Calculated properties

formula & space group & case & experiment & theory & result \\
\hline
BaSiSe3 & No. 12 & - & - & r2SCAN+rVV10 and r2SCAN & Fröhlich polaron constant α of conduction electrons 3.31; electron polaron binding energy 56 meV; effective LO phonon energy ħω_LO 16 meV \\
ZnIn2Te4(001) surface & No. 82 & terminated by a half-occupied layer of In over 2 Te, from the bulk band edges & - & HSE06 & conduction band minimum below the vacuum level 3.51 eV \\
Fe2Ge3 & No. 116 & - & a = 5.599, c = 8.953 Å (single crystal, 298 K, single-crystal X-ray diffraction) & OFR2 & length of lattice vector a 5.469 angstrom; cell parameter along the c axis 8.876 angstrom \\
Ba2La3Al2O9 & I4/mmm & (001) surface & - & r²SCAN & WF 2.33 eV \\
Cr2RuSe4 & No. 2 & - & - & r²SCAN & computed direct gap E_g^dir 0.33 eV \\
Ti3NbMoAl3 & P4mm & - & - & rMS-RPBEl & density of states N(E) averaged over approximately E_F ± 0.2 eV 1.104 states/eV per atom \\
SrCoOsO6 & No. 149 & - & - & r2SCAN+U & principal component of the electric field gradient at the strontium site -2.37 ×10²¹ V/m²; asymmetry parameter η of the Sr EFG tensor 0.01; Sr quadrupolar coupling constant C_Q (absolute value) 17.5 MHz; highest ν_NQR(Sr) 2.92 MHz; principal component of the electric field gradient at the cobalt site 1.78 ×10²¹ V/m² \\
Mg6GaAl2 & No. 15 & - & - & r²SCAN & enthalpy of formation 0.00 eV/atom \\